Simulation summary

* Hf₂SnS₅Se [P3m1], (0001) biaxial strain, ε = -1.5%: r²SCANh theoretical bandgap 1.2 eV
* Na₉Co₂O₇ [Pca2₁]: DFT-HSE06 theoretical bandgap 2.9 eV
* B₀.₉₃₈Mo₀.₀₆₂P [F4̄3m], randomly mixed alloy: DFT-HSE06 theoretical bandgap 0.9 eV
* ZnCd₃S₄ [I4̄2m]: DSH theoretical bandgap 2.8 eV
* Y₂Sn₃Si [C222₁]: HISS theoretical bandgap 0.0 eV
* Ag₂RhF₆ [P4₂/mnm]: DFT-HSE06 theoretical bandgap 0.9 eV
* tetragonal YNbO₄: DFT-HSE06 theoretical bandgap 5.5 eV [measured: YNbO4 (C2/c): band gap 4.4 eV (transmittance)]
* GdCoGa₂ [Cmmm]: DFT-r2SCAN theoretical bandgap 0.0 eV